| compound | symmetry | case | theory | remark | result | lab value |
|---|---|---|---|---|---|---|
| monoclinic ZrO2 | P21/c | Ge on Zr's site next to interstitial F | PBE0 | Ge_Zr–F_i can rearrange into a lower defect; the host may rearrange around F_i(0); F_i can rearrange into a lower defect | binding energy E_b for Ge_Zr⁰ + F_i⁰ ⇌ (Ge_Zr–F_i)⁰ (energy cost of separating the pair) 0.58 eV | - |
| Pd2NbZr3 | P4/mmm | - | DFT (r2SCAN) | - | average volume of zirconium atoms by Bader partitioning 15.6 Å3; average volume of niobium atoms by Bader partitioning 22.5 Å3; average volume of palladium atoms by Bader partitioning 22.9 Å3 | - |
| SO3 | P6_322 | - | DFT (r2SCAN) | - | mean atomic volume 7.4 Å3/atom | SO3 (Pna21): volume = 14.34 Å³/atom (diffraction) |
| BiGdO4 | P2_1/c | (10-1) facet, terminated by a half layer of O over 2 O, a half layer of O and Bi, from the bulk band edges | DFT (r2SCAN) | - | valence band maximum below the vacuum level 7.04 eV | - |
| ZnWN2 | P63/mmc | - | DFT (r2SCAN) | - | mean Zn on-site force constant 103 N/m; mean W on-site force constant 606 N/m; mean N on-site force constant 260 N/m | - |
| BaPd(010) on NbFeSb(110) | - | - | r²SCAN+rVV10 | this method failed a lab check: work of separation | work of separation 1.54 J/m² | - |
| FeSi2 | Cmce | - | optB88-vdW | - | magnetization M 0.00 Bohr magnetons per atom | - |
| SiGe (Ge content 93.75%)/SiGe (Ge content 12.5%) heterojunction on a (001) Si0.375Ge0.625 substrate | - | - | HSE06 + SOC | - | band offset CBM(Si0.875Ge0.125) − CBM(Si0.0625Ge0.9375) -0.616 eV; band offset VBM(Si0.0625Ge0.9375) − VBM(Si0.875Ge0.125) 0.596 eV; calculated band gap of Si0.0625Ge0.9375 0.769 eV; calculated band gap of Si0.875Ge0.125 0.750 eV | - |
| SnMnAg2S4 | I-4 | - | DFT (r2SCAN) | - | F_vib including zero-point energy at 50 K 31 meV/atom; F_vib including zero-point energy at 100 K 25 meV/atom; F_vib including zero-point energy at 200 K 2 meV/atom; F_vib including zero-point energy at 298 K -32 meV/atom; F_vib including zero-point energy at 600 K -177 meV/atom; F_vib including zero-point energy at 1000 K -429 meV/atom | - |
| ZnNa2Ge | Cmcm | - | r²SCAN + SOC | The undoped crystal's own electrons and holes change the coefficient by 10 μV/K or more up to 10²⁰ per cm³ at 300 K, up to 10²⁰ at 600 K and up to 10²⁰ at 900 K, and the second set's often at heavier doping and lower temperature too. Those values, of which some even have their sign reversed, hang on the overlap, and on giving electrons and holes the same relaxation time. r2SCAN can close a real gap. HSE06 gives these bands no gap | thermopower of the undoped material at room temperature assuming DOS-proportional scattering 14 μV K⁻¹; thermopower of the undoped material at 600 K assuming DOS-proportional scattering 10 μV K⁻¹; thermopower of the undoped material at 900 K assuming DOS-proportional scattering -5 μV K⁻¹ | - |
| PtSr2SbO6 | C2/m | - | DFT (r2SCAN) | - | mean vibrational wavenumber of the Sr sublattice 136 cm^-1; mean vibrational wavenumber of the Pt sublattice 159 cm^-1; mean vibrational wavenumber of the Sb sublattice 229 cm^-1; mean vibrational wavenumber of the O sublattice 430 cm^-1 | - |
| AlLaTeO6 | P-31c | free carriers (electrons) | r²SCAN + SOC | - | thermopower at 900 K for a doping level of 1e+18 cm⁻³ -628 μV K⁻¹; thermopower at 900 K for a doping level of 1e+19 cm⁻³ -430 μV K⁻¹; thermopower at 900 K for a doping level of 1e+20 cm⁻³ -242 μV K⁻¹; thermopower at 900 K for a doping level of 1e+21 cm⁻³ -103 μV K⁻¹ | - |
| TaC on an O-terminated diamond(001) substrate | - | - | DFT (r2SCAN) | - | interfacial energy -0.94 J/m² | - |
| La2O | P4/mmm | - | DFT (r2SCAN) | - | mean atomic volume 23.1 Å3/atom | - |
| CdBi2O2Se2 | P4_2/nmc | - | r²SCAN+rVV10 | - | maximum directional lattice thermal conductivity at room temperature from the Boltzmann transport equation with r2SCAN 2.35 W/m-K | - |
| AlPdAg2 | P4mm | - | DFT (r2SCAN) | - | ρ_calc 9.17 g/cm^3; energy relative to competing phases 27 meV/atom; cohesive energy 3.79 eV/atom; DOS at E_F 0.28 per eV per atom | - |